DFT results

We ran hybrid DFT (HSE06) on orthorhombic Ba3TaCuAs4 [P212121, no. 19] and found that its formation energy is -0.99 eV per atom.
When monoclinic Ba5SiO4Cl6 [C2/c, no. 15] is calculated with r²SCAN+rVV10, the density is 4.22 g/cm³, the energy above competing phases is -1 meV/atom and the cohesive energy is 5.36 eV/atom.
We ran DFT (r2SCAN) on tetragonal BaO2 [I4/mmm] and found that its density is 5.65 g/cm³ and its cohesive energy is 4.66 eV/atom. When it is measured, the density is 5.43 g/cm³ (tetragonal).
When hexagonal Ca7NiGe [P-6m2, no. 187] (wavelength: 633, thickness: 10) is calculated with PBEsol, from the optical spectrum, the plasma energy of the free electrons is 2.96 eV.
When hexagonal Au2PdSn [P-6m2, no. 187] is calculated with DFT (r2SCAN), the formation energy is -0.01 eV per atom.
We ran optB86b-vdW on Sn2Sb2PoTe4 [P-3m1] and found that its density is 6.76 g/cm³, its energy above competing phases is 21 meV/atom and its states at Fermi level is 0.00 per eV per atom.
When monoclinic Gd2OsO7 [P21, no. 4] is calculated with DFT (r2SCAN), the volume is 15.2 Å³ per atom.
When ZrCoAs [R3m] (pH: 7) is calculated with a Pourbaix diagram (r²SCAN, with tabulated energies of ions and oxides), the driving force to decompose in water at pH 7 and 1.23 V is 5.43 eV per atom, the share of its atoms other than O and H that dissolve or leave as gas at pH 7 and 1.23 V is 33 % and the volume of the solids with oxygen that it turns into at pH 7 and 1.23 V, over its own is 1.4.